Computed values

| compound | symmetry | case | theory | remark | result | lab value |
|---|---|---|---|---|---|---|
| cubic CuFe$_2$Ge | F-43m, No. 216 | - | r²SCAN | - | largest local moment 2.82 Bohr magnetons; J$_s$ 0.00 T; absolute value of the spin polarization at E$_F$ 0.0 %; ferromagnetic stabilization energy relative to the lowest competing magnetic order -14 meV per magnetic atom | - |
| NaMg2CoH4 | I-42m | - | GGA-PBE | - | volume per atom 10 Å3/atom | - |
| monoclinic MoS$_4$W | Cm, No. 8 | 2D sheet, 1-layer | r2SCAN+D3(BJ) | - | energy of cleavage 0.4 J m⁻² | - |
| monoclinic Al$_3$InN$_4$ | Pm, No. 6 | +1.5% equibiaxial strain in (001) | GGA-PBE | - | effective mass of electrons 0.23 m0 | - |
| trigonal SiTaTi | P3m1, No. 156 | - | r²SCAN | - | minimum optical phonon frequency ω$_{min}$ at the Γ point (imaginary modes negative) 106.6 cm⁻¹ | - |
| NbGeSb | P4/nmm | - | GGA-PBEsol | - | smallest unscreened plasma frequency for any polarisation direction 2.15 eV; maximum directional plasma frequency ω$_p$,max 2.24 eV; rms group velocity of electrons at the Fermi energy 3.72 10⁵ m/s; ρ$_{0λ}$ 41.8 10⁻¹⁶ Ω m²; best-axis ρλ product 38.7 10⁻¹⁶ Ω m²; resistivity scaling figure of merit ρ$_0$ × λ (worst axis) 49.8 10⁻¹⁶ Ω m² | - |
| trigonal CLi$_4$OS$_6$ | P31m, No. 157 | - | GGA-PBEsol | - | calculated VBM–CBM gap 0.0 eV | - |
| trigonal Mo$_2$S$_7$SeTa$_2$ | P3m1, No. 156 | using the Mo$_2$V$_2$S$_7$Se cell parameters | PBE+D3(BJ) | doubtful | average DOS within approximately ±0.4 eV of the Fermi level 0.349 states/eV per atom | - |
| trigonal BrCs$_3$Po | P3m1, No. 156 | - | r2SCAN+rVV10 | - | density ρ 4.27 g/cm³; E$_{compound}$ − E$_{competing}$ phases 68 meV atom⁻¹; cohesion energy 2.69 eV atom⁻¹ | - |
| trigonal C$_2$SiTi | P3m1, No. 156 | - | TPSS | - | hole effective mass (harmonic mean over directions) 0.340 m0 | - |
| chalcopyrite copper aluminum disulfide | I-42d, No. 122 | - | r²SCAN | - | formation energy from the elements -1.0 eV atom⁻¹ | - |
| monoclinic I$_3$IrLaY$_2$ | P2$_1$/m, No. 11 | - | r2SCAN+rVV10 | - | density ρ 6.39 g/cm³; E$_{compound}$ − E$_{competing}$ phases 5 meV atom⁻¹; cohesion energy 4.90 eV atom⁻¹; density of states at the Fermi level 0.52 per eV per atom | - |
| hexagonal C$_2$Cs | P6$_3$/mmc, No. 194 | non-spin-polarized | r2SCAN+rVV10 | - | formation energy from the elements 0.0 eV atom⁻¹ | - |
| hcp Re | P63/mmc | at 2.5 GPa | r²SCAN | - | bulk resistivity at room temperature 15 μΩ cm | Re (P63/mmc) at ambient pressure: resistivity = 19.3 μΩ cm (293 K, handbook value) |
| rhombohedral lithium hexafluorophosphate | R-3, No. 148 | - | time-dependent LDA | - | main EELS peak energy (TDDFT) 25.1 eV | - |
| Cs2AgSbCl6 double perovskite | Fm-3m | - | GGA-PBEsol | - | minimum optical phonon frequency ω$_{min}$ at the Γ point (imaginary modes negative) 18.60 cm⁻¹ | - |
| HfNiGe | F-43m | -3.6% biaxial strain in the (001) plane | PET-OMat-S (machine-learned potential) | - | volume per atom 16 Å3/atom | - |
| trigonal AlBNP | P3m1, No. 156 | +0.8% equibiaxial strain in (0001) | HSE06@PBE | - | calculated VBM–CBM gap 2.1 eV | - |
| SrB2C2 | I4/mcm | - | r2SCAN+rVV10 | - | density ρ 3.76 g/cm³; E$_{compound}$ − E$_{competing}$ phases -49 meV atom⁻¹; cohesion energy 6.38 eV atom⁻¹ | - |
| orthorhombic PtSe$_4$Sn | Imma, No. 74 | (110) surface, 5.4-Å-thick slab | GGA-PBE | - | surface energy σ 0.4 J m⁻² | - |
| tetragonal BaLiSb | I4$_1$md, No. 109 | - | HSEsol | - | formation energy from the elements -1.1 eV atom⁻¹ | - |
| rhombohedral PtTe | R-3m, No. 166 | - | optB86b-vdW | - | barrier height for layer gliding 13.74 meV/Å²; sliding energy barrier (higher value if there are two interlayer gaps) 13.74 meV/Å² | - |
| w-aluminum nitride | - | - | PBEsol on HSE06 bands + SOC | - | isotropically averaged electron mobility μ$_e$ at 300 K 800.9 cm²/Vs; electron mobility perpendicular to the c axis at 300 K 924.9 cm²/Vs; c-axis component of the electron mobility tensor at 300 K 552.9 cm²/Vs; hole mobility μ$_h$ at 300 K (averaged over directions) 68.51 cm²/Vs; hole mobility within the (001) plane at 300 K 26.13 cm²/Vs; hole mobility along the c axis at 300 K 153.3 cm²/Vs | electron mobility = 426 cm²/(V s), hole mobility = 14 cm²/(V s) (wurtzite, highest value), hole mobility = 14 cm²/(V s) (298 K) |
| tetragonal I$_2$OV$_2$ | I4/mmm, No. 139 | - | r2SCAN+rVV10 | - | volume per atom 23 Å3/atom | - |